{"formula": "Cs2TlBiF6", "sg": "#148", "xc": "HSE06", "theoretical band gap [eV]": 4.07}
{"formula": "Ho2RuPt", "sg": "Immm", "xc": "r²SCAN", "remark": "4f moments left out", "net moment [μB per atom]": 0.00}
{"formula": "CrSiP2N6", "sg": "C2/c", "xc": "r²SCAN", "volume [Å³ per atom]": 9.5}
{"formula": "LaScSi", "sg": "I4/mmm", "xc": "PBE", "density [g/cm³]": 4.62, "energy above competing phases [meV/atom]": 6, "cohesive energy [eV/atom]": 4.92, "states at Fermi level [per eV per atom]": 1.18}
{"formula": "Pb2ZnTeO6", "sg": "#12", "xc": "HSE06", "theoretical least direct gap [eV]": 3.50}
{"formula": "Mg3Bi2", "sg": "C2/m", "xc": "LDA", "volume [Å³ per atom]": 26.6}
{"formula": "hcp Y", "sg": "#194", "xc": "PET-OMat-S (machine-learned potential)", "volume [Å³ per atom]": 32.9, "expt.": "volume 33.18 Å³/atom (diffraction)"}
{"formula": "CsCdI2Br", "sg": "#123", "xc": "r²SCAN", "highest zone-centre vibration of the computed cell [cm⁻¹]": 147.3}